{"compound": "Na2CaAs", "space_group": "P4/nmm", "method": "r²SCAN+rVV10", "density [g/cc]": 2.49, "formation energy with respect to competing phases [meV atom⁻¹]": 105, "E_coh [eV per atom]": 2.56, "total density of states (TDOS) at EF [per eV per atom]": 0.17}
{"compound": "SiGe", "space_group": "P-6m2", "system": "-3.6% biaxial strain in the (10-10) plane, other dimensions held", "method": "hybrid DFT (HSE06)", "theoretical band-gap energy [eV]": 0.53, "experiment": "Si0.5Ge0.5 (alloy, amorphous): optical gap 1.43 eV (film, hydrogenated a-Si,Ge:H, about 50 at.% Ge, magnetron sputtered, Tauc plot)"}
{"compound": "triclinic Mg2ScRuO6", "space_group": "P-1", "method": "DFT (r2SCAN)", "largest atomic magnetic moment [μB]": 1.52, "μ0M [T]": 0.00, "energy change from FM to the most stable non-FM ordering [meV per magnetic atom]": -5}
{"compound": "Y2Fe2ZnSi3", "space_group": "Amm2", "method": "DFT (r2SCAN)", "density [g/cc]": 5.37, "E_coh [eV per atom]": 4.74, "total density of states (TDOS) at EF [per eV per atom]": 0.33}
{"compound": "ilmenite NaBiO3", "space_group": "R-3", "method": "DFT (r2SCAN)", "density [g/cc]": 6.49, "formation energy with respect to competing phases [meV atom⁻¹]": -20, "E_coh [eV per atom]": 3.65, "experiment": "density 6.5 g/cm³ (given as relative density)"}
{"compound": "Ni2AlSi3", "space_group": "Pn-3m", "method": "DFT (r2SCAN)", "density [g/cc]": 4.78, "E_coh [eV per atom]": 4.95, "total density of states (TDOS) at EF [per eV per atom]": 0.19}
{"compound": "tetragonal SrPt3Si", "space_group": "P4mm", "method": "DFT (r2SCAN)", "formation energy [eV per atom]": -0.99}
{"compound": "LiAlSb", "space_group": "P-3m1", "method": "r²SCAN+rVV10", "density [g/cc]": 3.58, "E_coh [eV per atom]": 3.07}
{"compound": "RaSr2SeBr4", "space_group": "I4/mcm", "method": "hybrid DFT (HSE06)", "theoretical band-gap energy [eV]": 3.72}
{"compound": "B1 AgBr", "method": "HSEsol", "theoretical band-gap energy [eV]": 1.86, "experiment": "band gap 2.7 eV (indirect)"}
{"compound": "hexagonal SrNi4Cu", "space_group": "P-6m2", "method": "DFT (r2SCAN)", "magnetization M [μB per atom]": 0.29}
{"compound": "orthorhombic Fe3Co4Ni5", "space_group": "Pmmm", "system": "Ga_Ni (site 3 of 3), 10% Ga", "method": "DFT-PBE", "unit-cell edge length a [angstrom]": 3.507, "unit-cell parameter b [angstrom]": 3.615, "unit-cell edge length c [angstrom]": 10.62, "mean distance between the dopant and its 12 nearest neighbours [angstrom]": 2.539, "lattice volume change on a per-atom basis [%]": 0.960}
{"compound": "double perovskite Ba2CaTeO6", "method": "PET-OMat, on slabs that it relaxed and DFT didn't", "Wulff-averaged surface energy from slabs optimized solely with a machine-learned force field [J/m2]": 1.00, "fraction of the equilibrium crystal shape covered by its dominant {hkl} family, from slabs relaxed only with a machine-learning potential [%]": 34, "flatness of the Wulff polyhedron from surface slabs optimised solely by an ML potential": 1, "equilibrium crystal shape (ECS) elongation from MLIP-only slab relaxations": 1, "Wulff shape sphericity from slabs relaxed only with a machine-learned potential": 0.97}
{"compound": "HfMoN", "space_group": "P3m1", "method": "DFT (r2SCAN)", "single-crystal elastic constant C13 [GPa]": 150.1, "single-crystal elastic constant C33 [GPa]": 446.6, "single-crystal elastic constant C44 [GPa]": 103.8, "directionally averaged bare plasma frequency [eV]": 4.601, "intraband plasma energy for polarisation parallel to the basal plane [eV]": 4.482, "c-axis Drude plasma frequency [eV]": 4.829}
{"compound": "monoclinic ordered Mg0.5Zn0.5O", "space_group": "Cm", "method": "HSE06@PBE", "theoretical smallest valence-to-conduction band gap at the same k-point [eV]": 3.712, "experiment": "Mg0.5Zn0.5O (alloy, P63mc): band gap 4.5 eV (film)"}
{"compound": "monoclinic SnS2O6F2", "space_group": "P2_1/c", "method": "r²SCAN+rVV10", "total (electronic + ionic) dielectric constant": 11.3}
{"compound": "InAlS3", "space_group": "R3c", "method": "DFT-PBEsol", "min. optical phonon freq. at Γ (imag. as negative) [1/cm]": 86.09}
{"compound": "orthorhombic AgH2AlCO5", "space_group": "Imma", "method": "MACE-MPA-0 (machine-learned potential)", "remark": "without LO-TO splitting", "top zone-centre optical mode [1/cm]": 3331}
{"compound": "cubic AgIr3", "space_group": "Pm-3m", "method": "TPSS", "volume [A^3/atom]": 14.9}
{"compound": "rhombohedral Ti2B2H", "space_group": "R-3m", "system": "no spin", "method": "DFT (r2SCAN)", "formation energy [eV per atom]": -0.82}
{"compound": "tetragonal Mg2Ir5BeB2", "space_group": "P4/mbm", "method": "DFT (r2SCAN)", "photon-energy span of the hyperbolic band [eV]": 0.00, "chroma C*": 7, "CIE 1976 lightness (L*)": 71, "CIE a*": 6, "CIELAB yellow-blue coordinate b*": 3, "plasma energy (minimum over polarisation directions) [eV]": 3.86}
{"compound": "AlP, doped with 10^18.5 cm⁻³ Zn, grown at 1000 °C with anion share 1", "method": "VASP (PBEsol with hybrid band edges)", "log10 dopant solubility [cm^-3]": 18.92, "dopant supersaturation [eV]": -0.166}
{"compound": "tetragonal LiGaO2", "space_group": "I4_1/amd", "method": "DFT (r2SCAN)", "theoretical minimum direct energy gap [eV]": 4.53, "experiment": "LiGaO2 (Pna21): band gap 5.6 eV (powder, optical band gap)"}
{"compound": "ferroelectric LiNbO3", "system": "W_Nb, 1 in 8", "method": "DFT-PBE", "remark": "doubtful", "net μ_spin per cell [μB]": 0.333, "largest local spin magnetic moment μ_spin [μB]": 0.174}
{"compound": "rhombohedral RbBiS2", "space_group": "R-3m", "method": "DFT (LDA)", "formation energy [eV per atom]": -0.84}
{"compound": "K2PtBr4", "space_group": "P4/mmm", "system": "+2% biaxial strain in the (001) plane", "method": "DFT (r2SCAN)", "strain energy per atom [meV atom⁻¹]": 2.265, "average in-plane normal stress (+ tensile, − compressive) [GPa]": 0.547}
{"compound": "ZrTaC2", "space_group": "P4/mmm", "method": "MACE-MPA-0 (machine-learned potential)", "formation energy [eV per atom]": -0.78}
{"compound": "orthorhombic RbNa2VO4", "space_group": "Pmn2_1", "method": "hybrid DFT (HSE06)", "theoretical minimum direct energy gap [eV]": 5.75}
{"compound": "CrVO3(OH)", "space_group": "Pc", "method": "r²SCAN+U", "density [g/cc]": 4.56, "formation energy with respect to competing phases [meV atom⁻¹]": 21}
{"compound": "rhombohedral ScSiTe3", "space_group": "R-3", "method": "r²SCAN+rVV10", "volume [A^3/atom]": 30.5}
{"compound": "B20 PdAl", "method": "DFT-PBE", "volume [A^3/atom]": 14.7}
{"compound": "rock-salt PbSe", "space_group": "Fm-3m", "method": "WC", "volume [A^3/atom]": 28.9, "experiment": "volume 28.67 Å³/atom (298 K, diffraction)"}